Simulation summary

compound; symmetry; case; experimental value; theory; remark; result
MnSbSn; Fmmm, no. 69; -; -; r²SCAN; -; "elastic constant (C11) 87.3 GPa; elastic constant (C12) 44.2 GPa; elastic constant (C13) 35.4 GPa; elastic constant (C22) 118 GPa; elastic constant (C23) 29.4 GPa; elastic constant (C33) 110 GPa"
PtS2 monolayer contacted by Hf(10-10); -; -; -; r2SCAN+rVV10; the sheet didn't stay whole; "unrelaxed work of separation 7.656 J/m²; spacing 1.088 Å; work function of the contact 3.969 eV; change of vacuum level on adding the sheet 1.699 eV"
MgGaF5; C2221; gap: G0W0, wavelength: 157, thickness: 500; -; r2SCAN with independent particles and G0W0's gap, where absorption reaches 1 per μm; by direct transitions alone, 0.12 eV above the indirect gap; photon energy at which absorption reaches 1 per μm 11.17 eV
cristobalite-type germanium(IV) oxide; P41212, no. 92; +2% strain applied along the [100] axis; unstrained GeO2 (phase not stated): refractive index = 2.016 (at 589 nm, cation coordination 6, mean if anisotropic); HSE06+BSE; -; "binding energy of the lowest direct exciton 1.015 eV; refractive index at 589 nm with excitons 1.737"
HfSe4U; C2/m, no. 12; -; -; r2SCAN+rVV10; -; "nearest neighbours (Hf–Se) 2.66 Å; nearest neighbours (U–Se) 2.81 Å"
NbTiVZn; P4mm, no. 99; -; -; r²SCAN; -; "field gradient Vzz (Zn) -3.00 ×10²¹ V/m²; field gradient's asymmetry (Zn) 0.00; quadrupole coupling size (Zn) 8.84 MHz; highest NQR line (Zn) 2.65 MHz"
Br6Fr2LiTl; Fm-3m, no. 225; -; -; r2SCAN+rVV10; -; electron effective mass 0.31 electron masses
AuBi2Sn3Sr3; P-62m, no. 189; -; -; r2SCAN+rVV10; -; "interband ε2 (0.5 eV) 50; interband ε2 (0.75 eV) 32; interband ε2 (1 eV) 30; interband ε2 (1.25 eV) 16; interband ε2 (1.5 eV) 12; interband ε2 (2 eV) 16"
Fe2Li2NbSn2Ta; Pmn21, no. 31; 2/2 superlattice; -; GGA-PBEsol; doubtful; electron effective mass 0.46 electron masses
Cl2HK; R-3m, no. 166; lattice parameters set to TlHCl2 values; -; LDA; -; "lowest optical phonon at the zone centre (negative if imaginary) 87.60 cm⁻¹; mean electronic relative permittivity 2.213; long-wavelength refractive index (mean over directions) 1.488; birefringence (extraordinary less ordinary index) 0.195"
CeNpO6Tl2; Fm-3m, no. 225; -; -; r²SCAN; -; "energy above hull 56 meV/atom; cohesive energy 5.50 eV/atom; density 9.01 g/cm³; formation energy with spin-orbit coupling -2.544 eV/atom"
Ca5Nb3O12; P21/c, no. 14; -; -; r²SCAN; -; bulk modulus 126 GPa
CO7SiY2; P-1, no. 2; neutral O-site vacancy (V_O), Wyckoff 2i, x = 0.48, y = 0.35, z = 0.12, oxygen-rich growth; -; r²SCAN; -; "unrelaxed formation energy 5.24 eV; change of net moment 0.0 μB"
AuCIrLa2; P4/mmm, no. 123; -; -; r²SCAN; -; "shear modulus 43.0 GPa; Young's modulus 114 GPa; Poisson ratio 0.32; density 10.1 g/cm³; hydrostatic bulk modulus 102 GPa; universal anisotropy index 3.1"
Ba6Y2Al4O15; C2; -; Ba6Y2Al4O15 (monoclinic): density = 5.292 g/cm³ (X-ray density); r²SCAN; -; "density 5.27 g/cm³; energy above competing phases -16 meV/atom; cohesive energy 6.19 eV/atom"
L10 CoPt; -; -; volume = 13.34 Å³/atom (diffraction); mBEEF; -; volume 13.0 Å³ per atom